Computed values

trigonal TiMoSi$_{2}$C$_{4}$ [P3m1] / PBEsol / formation energy 0.12 eV atom⁻¹
RbNa8Ga3P6 [Pnma] / r²SCAN / ΔE(VB1–VB2) 0.00 eV
monoclinic Cu$_{2}$HgSnTeSe$_{3}$ [Cm] / r2SCAN+rVV10 / elastic tensor component C$_{44}$ 27.2 GPa / elastic tensor component C$_{55}$ 29.4 GPa / elastic tensor component C$_{66}$ 12.6 GPa / elastic tensor component C$_{15}$ -0.6 GPa / elastic tensor component C$_{25}$ -0.3 GPa / elastic tensor component C$_{35}$ -0.5 GPa
triclinic Ba$_{2}$Se$_{7}$O$_{16}$ [P1] / r²SCAN / magnetic moment per atom 0.00 μB per atom
tetragonal Ni$_{5}$GaSe$_{2}$ [I4/mmm] / r2SCAN+rVV10 / B$_{0}$ 59 GPa
orthorhombic K$_{2}$AlF$_{5}$·H$_{2}$O [Cmcm], F vacancy, Wyckoff position 8e at (0.2, 0, 0) / r2SCAN with HSE06 band edges / emission bandwidth at 300 K for hole capture by a center of charge 0 0.97 eV
NdFe3(BO3)4 (neodymium ferroborate) [R32] / r2SCAN+U / Néel temperature excluding 4f moments 36 K / molecular-field ordering temperature without the contribution of the 4f moments 61 K / Curie–Weiss temperature excluding 4f moments -101 K / magnon bandwidth 7.8 meV / maximum magnon velocity v$_{max}$ 3.0 km/s / smallest spin wave velocity 2.1 km/s
hexagonal iron mononitride (FeN) [P6$_{3}$mc] / r²SCAN / shear modulus G 58 GPa / Young's modulus E 156 GPa
tetragonal Mg$_{2}$NF [I4$_{1}$/amd], ε$_{biax}$ = +2% in the (110) plane / PBEsol / average volume per atom 11.3 Å³/atom; vs lab value: unstrained Mg2NF (I41/amd): volume 11.00 Å³/atom (diffraction)
monoclinic Zr$_{3}$Pt$_{2}$Si$_{4}$ [C2/m] / PBEsol / average volume per atom 16.5 Å³/atom
orthorhombic tetraindium triselenide (In$_{4}$Se$_{3}$) [Pnnm], at T = 300 K / r2SCAN+rVV10 / median v$_{g}$ (heat carriers, highest-κ direction) 1.1 km/s / median phonon lifetime (heat-carrying modes, κ$_{max}$ direction) 8.3 ps
Li5Ca3GeN5 [P1] / r²SCAN / average volume per atom 12.8 Å³/atom